{"formula": "Mn4Fe2Ga3", "sg": "P-3m1", "case": "j: 0.3, double counting: fixed, bands: r2scan, kelvin: 600, wavelength: 5000", "xc": "r²SCAN+DMFT at 600 K with J = 0.3 eV and a fixed double counting", "paramagnet's gap in DMFT's optics [eV]": 0.0, "reflectance at 5000 nm by DMFT [%]": 86, "absorption coefficient at 5000 nm by DMFT [per μm]": 30.9, "weight of the conductivity under 0.5 eV by DMFT, as a share of the bands' [%]": 92, "solar absorptance of a metal's flat surface by DMFT [%]": 41.2, "daylight transmittance of a metal's 10 nm film by DMFT [%]": 25}
{"formula": "LiAl(IO3)4", "sg": "P-1", "xc": "r²SCAN+rVV10", "energy above hull [meV/atom]": 0.0, "cohesive energy [eV/atom]": 3.49, "density [g/cm³]": 4.97, "formation energy with spin-orbit coupling [eV/atom]": -0.955}
{"formula": "Ti3SnO8", "sg": "P2", "xc": "r²SCAN shifted to the HSE06 gap", "refractive index at 589 nm (along b)": 2.28, "refractive index at 589 nm (nearly perpendicular to the ab plane)": 2.39, "refractive index at 589 nm (at 10° from a)": 2.42}
{"formula": "Fm-3m CaF2(111) on Fd-3m Ge(111)", "xc": "r²SCAN+rVV10", "work of separation [J/m²]": 0.366, "shortest distance across [Å]": 3.33, "interface dipole [eV]": -0.217}
{"formula": "Tl3TmBi2Te6", "sg": "C2/m", "xc": "HSE06", "remark": "4f levels left out", "calculated least direct gap [eV]": 1.41}
{"formula": "W2MoS6", "sg": "P3m1", "xc": "r²SCAN+rVV10 shifted to the HSE06 gap", "refractive index at long wavelengths": 3.30, "electronic permittivity": 10.9, "refractive index at 589 nm": 4.00, "birefringence at long wavelengths": 0.752, "birefringence at 589 nm": 1.475, "onset of direct absorption at 1 per μm [eV]": 2.13}
{"formula": "Cs2Hg3S4", "sg": "Ibam", "xc": "vdW-DF2", "lattice constant a [Å]": 6.555, "lattice constant b [Å]": 12.348, "lattice constant c [Å]": 14.791, "lab value": "a = 6.278, b = 11.601, c = 14.431 Å (293 K, diffraction, on the paper's own axes)"}
{"formula": "Ba4Cu3ScO9", "sg": "Pm-3n", "xc": "r2SCAN", "interband ε2 (0.5 eV)": 1.4, "interband ε2 (0.75 eV)": 0.51, "interband ε2 (1 eV)": 1.0, "interband ε2 (1.25 eV)": 1.8, "interband ε2 (1.5 eV)": 1.4, "interband ε2 (2 eV)": 1.2}
{"formula": "MgFeSn2O6", "sg": "P1", "xc": "r²SCAN+U", "remark": "without LO-TO splitting", "highest zone-center phonon [cm⁻¹]": 633}
{"formula": "amorphous Ta58Ge30Zr12 oxide", "xc": "r²SCAN+rVV10", "remark": "a learned potential made the glass; this method failed its lab check; its conductivities tend to be low", "Allen-Feldman thermal conductivity (100 K) [W/(m K)]": 0.333, "Allen-Feldman thermal conductivity (150 K) [W/(m K)]": 0.437, "Allen-Feldman thermal conductivity (200 K) [W/(m K)]": 0.510, "Allen-Feldman thermal conductivity (250 K) [W/(m K)]": 0.564, "Allen-Feldman thermal conductivity (400 K) [W/(m K)]": 0.659, "Allen-Feldman thermal conductivity (500 K) [W/(m K)]": 0.691}
{"formula": "InTi4N2S", "sg": "P-6m2", "xc": "r2SCAN", "unscreened plasma energy of free electrons [eV]": 3.65, "least unscreened plasma energy over polarisations [eV]": 2.82, "lowest plasmon [eV]": 16.00, "plasmonic quality −ε1/ε2 at 633 nm": 0.09, "sunlight absorbed by an opaque piece [%]": 44, "daylight through a 10 nm film [%]": 25}
{"formula": "Fm-3m Au(110) on F-43m BAs(110)", "xc": "r²SCAN+rVV10", "shortest distance across [Å]": 2.17, "interface dipole [eV]": -0.01}
{"formula": "ringwoodite (magnesium orthosilicate)", "case": "(001) biaxial strain, ε = -1.2%", "xc": "PBEsol", "lowest optical phonon at the zone centre (negative if imaginary) [cm⁻¹]": 197.8, "mean electronic relative permittivity": 3.103, "long-wavelength refractive index (mean over directions)": 1.761, "birefringence (extraordinary less ordinary index)": 0.009, "lab value": "unstrained Mg2SiO4 (forsterite, Pnma): size of the birefringence 0.035 (at 589 nm, gamma minus alpha); unstrained Mg2SiO4 (olivine): refractive index 1.651 (at 589 nm, mean index)"}
{"formula": "RbK2NaH4", "sg": "Cmcm", "xc": "r2SCAN", "volume [Å³ per atom]": 22.6}
{"formula": "W4MoO12", "sg": "P1", "xc": "r²SCAN+U", "formation energy [eV per atom]": -2.02}
{"formula": "MnCo2Ge", "sg": "Fm-3m", "case": "+0.8% biaxial strain in the (001) plane", "xc": "PBEsol", "reflectance at 589 nm [%]": 58.73, "refractive index at 589 nm": 4.584, "extinction coefficient at 589 nm": 3.639, "refractive index at 193 nm": 2.013, "extinction coefficient at 193 nm": 1.753}
{"formula": "Mn11Si5", "sg": "Pm-3m", "xc": "r2SCAN", "remark": "metallic, and in good metals electrons carry most of the heat", "bulk over shear modulus": 2.12, "longitudinal sound speed [km/s]": 7.07, "transverse sound speed [km/s]": 3.80, "mean sound speed [km/s]": 4.24, "Debye temperature [K]": 566, "minimum lattice thermal conductivity [W/(m K)]": 1.6}
{"formula": "σ-nickel pyrophosphate", "sg": "P2_1/c", "xc": "HSE06", "free path beyond which half of the heat is carried at 300 K by the Boltzmann equation in HSE06 [nm]": 12.8, "share of the heat-carrying phonons' scattering that is by four-phonon collisions at 300 K by the Boltzmann equation in HSE06 [%]": 17.9}
{"formula": "RhIn3", "sg": "Cmcm", "xc": "r2SCAN", "permittivity at 633 nm (ε1)": 2.4, "permittivity at 633 nm (ε2)": 21}
{"formula": "SrCa3Pb2Te6", "sg": "C2/m", "xc": "r²SCAN+rVV10", "mean Bader charge (Sr) [e]": 1.47, "mean Bader charge (Ca) [e]": 1.47, "mean Bader charge (Pb) [e]": 0.83, "mean Bader charge (Te) [e]": -1.26}
{"formula": "RbMo3Se3", "sg": "P6_3/m", "case": "(0001) slab, thickness t = 6.7 Å", "xc": "HLE16", "work function [eV]": 4.81}
{"formula": "NbMo3Se6Te2", "sg": "P3m1", "case": "(0001) biaxial strain, ε = -1.6%", "xc": "r²SCAN+D3(BJ)", "calculated band gap [eV]": 0.00}
{"formula": "Zn3SSeTe", "sg": "Imm2", "xc": "Stillinger-Weber (force field)", "remark": "without LO-TO splitting", "highest zone-center phonon [cm⁻¹]": 426}
{"formula": "Li4Sc2O5", "sg": "R3m", "xc": "HSE06", "calculated band gap [eV]": 4.32}